{"compound": "Na3PuO4", "space_group": "Cmmm", "method": "r²SCAN+U", "volume [Å³ per atom]": 13.3, "experiment": "Na3PuO4 (Fmmm): volume = 13.32 Å³/atom (298 K, diffraction)"}
{"compound": "InGaSb2 (112) [zincblende (110)] on a gadolinium oxide (110) substrate", "method": "r²SCAN+rVV10 with HSE06 band edges", "remark": "4f levels left out", "valence offset (film less substrate) [eV]": 2.44, "conduction offset (film less substrate) [eV]": -2.84}
{"compound": "tetragonal strontium titanate", "system": "holes in the valence band", "method": "r²SCAN + SOC", "Seebeck coefficient at 300 K (doping 1e+18 per cm³) [μV/K]": 717, "Seebeck coefficient at 300 K (doping 1e+19 per cm³) [μV/K]": 519, "Seebeck coefficient at 300 K (doping 1e+20 per cm³) [μV/K]": 324, "Seebeck coefficient at 300 K (doping 1e+21 per cm³) [μV/K]": 152}
{"compound": "Sr4V2O9", "space_group": "P-3c1", "system": "conduction electrons", "method": "r²SCAN + SOC", "remark": "The electrons are so heavy that they may hop rather than move in bands, which the calculation assumes", "Seebeck coefficient at 900 K (doping 1e+18 per cm³) [μV/K]": -863, "Seebeck coefficient at 900 K (doping 1e+19 per cm³) [μV/K]": -664, "Seebeck coefficient at 900 K (doping 1e+20 per cm³) [μV/K]": -466, "Seebeck coefficient at 900 K (doping 1e+21 per cm³) [μV/K]": -268}
{"compound": "Be5Te3Se2", "space_group": "I-4m2", "system": "N_Te, 2c position, (x, y, z) = (0, 0.5, 0.25)", "method": "HSE", "transition level above valence band (0/-1) [eV]": 0.11, "transition level below conduction band (0/-1) [eV]": 2.55}
{"compound": "indium monoselenide (0001) (P6_3/mmc) on a barium trisulfide (101) substrate", "method": "r²SCAN+rVV10 with HSE06 band edges", "valence offset (film less substrate) [eV]": -0.50, "conduction offset (film less substrate) [eV]": -1.83}
{"compound": "Ba3Bi2", "space_group": "P-3m1", "method": "r²SCAN shifted to the HSE06 gap + SOC", "refractive index at long wavelengths": 3.35, "electronic permittivity": 11.2, "refractive index at 589 nm": 3.39, "birefringence at long wavelengths": 0.080, "birefringence at 589 nm": 0.084, "onset of direct absorption at 1 per μm [eV]": 0.66}
{"compound": "Y2Mg4C3Se", "space_group": "P6_3/mmc", "method": "r²SCAN", "energy of formation [eV per atom]": -0.48}